DFT results

formula  space group  system  theory  remark  result  observed
CsCl-type HgLi  Pm$\bar{3}$m, no. 221  -  DFT-LDA  -  E$_{f}$ -0.47 eV per atom  formation enthalpy -88 kJ/mol
ZrNF (zirconium nitride fluoride)  P2$_{1}$/c, no. 14  -  hybrid DFT (HSE06)  -  calculated direct gap E$_{g}$^dir 3.75 eV; crystal density 5.45 g cm⁻³; formation energy ΔE$_{cp}$ relative to the most competing phases -95 meV/atom  -
Sn$_{2}$CuAu  P$\bar{3}$m1, no. 164  -  MACE-MPA-0 (machine-learned potential)  -  C$_{44}$ 25.45 GPa; Poisson's ratio ν$_{H}$ in the Hill approximation 0.369; longitudinal wave velocity of the polycrystalline aggregate 3.248 km/s; transverse wave speed c$_{T}$ in a polycrystalline solid 1.478 km/s; elastic-constant Debye temperature T$_{D}$ 178.3 K  -
SnSe, doped with 10^17 cm⁻³ Ag, grown at 300 °C with anion share 1  -  -  VASP (PBEsol with hybrid band edges)  -  log₁₀(p/cm⁻³) 18.00; base-10 logarithm of the equilibrium solubility in cm⁻³ 18.27; chemical-potential supersaturation -0.170 eV  -
FeCsO$_{2}$  I$\bar{4}$2d, no. 122  -  r²SCANh  -  E$_{g}$ (r2SCANh) 4.23 eV  -
B1 zirconium nitride  -  -  DFT (PBEsol)  -  density of states N(E) averaged over approximately E$_{F}$ ± 0.4 eV 0.327 states/eV per atom; Voigt–Reuss–Hill shear modulus 159.1 GPa; E$_{Hill}$ 399.0 GPa; C$_{11}$ 579.8 GPa; C$_{12}$ 115.4 GPa; C$_{44}$ 123.0 GPa  shear modulus 160 GPa, Young's modulus 510 GPa (fcc), C11 471 GPa (295 K, neutron scattering), C12 88 GPa (295 K, neutron scattering), C44 138 GPa (295 K, neutron scattering)
Tl$_{2}$TeCl$_{6}$  Fm$\bar{3}$m, no. 225  -  GW (G0W0@PBE)  -  calculated VBM–CBM gap 3.32 eV  -
hexagonal perovskite Ta$_{4}$Ba$_{5}$O$_{15}$  -  -  G0W0@r²SCAN  -  calculated direct–fundamental quasiparticle gap difference (G₀W₀, electron–hole interaction neglected) 0.03 eV  -
Sc$_{2}$PC$_{2}$  I4/mmm, no. 139  on the lattice of Sc2BC2  r²SCAN+rVV10  -  density of states N(E) averaged over approximately E$_{F}$ ± 0.2 eV 0.294 states/eV per atom  -
Al$_{2}$PAs  P3m1, no. 156  -  PET-OMAD-S (machine-learned potential)  -  average volume per atom 21.6 Å³ per atom  -
AuCu3-type Pd$_{3}$Lu  -  -  AM05  -  density of states N(E) averaged over approximately E$_{F}$ ± 0.2 eV 0.645 states/eV per atom; average Fermi velocity 3.864 10⁵ m/s  -
Ti$_{2}$CaSrO$_{6}$  Pmc2$_{1}$, no. 26  -  DFT (r2SCAN)  -  average volume per atom 11.6 Å³ per atom  -
Ca3NSb  Pm-3m  +0.8% uniaxial strain along [001]  DFT-LDA  doubtful: the gap is so narrow that the bands may be inverted  harmonic average of the effective mass of holes over crystal directions 0.115 m₀  -
AlBaSiH  P3m1, no. 156  -  DFT (PBEsol)  -  C$_{44}$ 44.49 GPa; max. Γ phonon freq. (computed cell) 1235 cm^-1; Poisson's ratio ν$_{H}$ in the Hill approximation 0.194; longitudinal wave velocity of the polycrystalline aggregate 5.245 km/s; transverse wave speed c$_{T}$ in a polycrystalline solid 3.233 km/s; elastic-constant Debye temperature T$_{D}$ 388.9 K  -
WVNaO$_{6}$  Cm, no. 8  -  DFT (r2SCAN)  -  net spin moment 0.00 Bohr magnetons per atom  -
cassiterite (tin dioxide)  -  -  HSE06@PBE  -  calculated VBM–CBM gap 2.72 eV  band gap 3.5 eV (rutile)
Zr$_{3}$GeO$_{8}$  Pmmm, no. 47  -  DFT (PBEsol)  -  harmonic average of the effective mass of holes over crystal directions 2.070 m₀  -
SiGe  Pmm2, no. 25  -  DFT (PBE)  -  calculated E$_{g}$ (direct) 0.690 eV  -
B1 lead selenide  -  -  r²SCAN, of the electrons alone, at long wavelengths  -  double refraction 0.000; refractive index (RI) 4.194  refractive index 4.65 (at 1240 nm)
Rb2K2V4O11  C2  -  r²SCAN+U  -  average volume per atom 16.5 Å³ per atom  -
body-centered cubic vanadium  -  -  BLYP  -  average volume per atom 14.0 Å³ per atom  volume 13.83 Å³/atom (298 K, diffraction)
InBiBa$_{2}$S$_{5}$  Cmc2$_{1}$, no. 36  -  DFT (r2SCAN)  -  K$_{0}$ 43 GPa  -
LiPdGa2  Fm-3m  -  DFT (r2SCAN)  -  average volume per atom 14.2 Å³ per atom  volume 13.87 Å³/atom (diffraction)
K2Au2P2Se6  C2/m  -  optB86b-vdW  -  net spin moment 0.00 Bohr magnetons per atom  -
zincblende aluminum phosphide  F$\bar{4}$3m, no. 216  +0.8% biaxial strain in the (110) plane  PBE0  -  calculated E$_{g}$ (direct) 4.581 eV  unstrained AlP (F-43m): smallest direct gap 3.62 eV (experimental value from Madelung's handbook)
Ir3Ge7-type molybdenum antimonide  -  (110)-oriented surface  DFT (r2SCAN)  -  surface energy σ 0.99 J/m²  -
OsSe$_{2}$ (osmium diselenide)  P4$_{2}$/mnm, no. 136  -  DFT (r2SCAN)  -  density of states N(E) averaged over approximately E$_{F}$ ± 0.2 eV 0.330 states/eV per atom  -
Hg$_{3}$Tl$_{2}$O$_{4}$  C2/c, no. 15  -  r²SCAN+rVV10  -  crystal density 10.46 g cm⁻³; formation energy ΔE$_{cp}$ relative to the most competing phases 65 meV/atom; cohesive energy of the solid 2.54 eV per atom  -
TiK4Se4  Pnma  -  r²SCAN+rVV10  -  average volume per atom 32.3 Å³ per atom  -
Ga2AlP3  I-4m2  -  GFN1-xTB (tight binding)  -  lowest optical-branch frequency at the BZ center (negative for an imaginary mode) 87.36 cm^-1  -
Tl$_{3}$VS$_{4}$ (thallium vanadium sulfide)  I$\bar{4}$3m, no. 217  -  r²SCAN+rVV10  -  crystal density 6.23 g cm⁻³; formation energy ΔE$_{cp}$ relative to the most competing phases -82 meV/atom; cohesive energy of the solid 3.76 eV per atom  density 6.22 g/cm³ (cubic, single crystal, 298 K)
AlCuTi$_{2}$  P3m1, no. 156  -  DFT (PBEsol)  -  C$_{13}$ 73.35 GPa; C$_{33}$ 255.9 GPa; C$_{44}$ 60.26 GPa; direction-averaged Drude plasma frequency 2.842 eV; basal-plane Drude plasma energy ħω_p 3.318 eV; bare c-axis plasma frequency ω$_{p}$,c 1.491 eV  -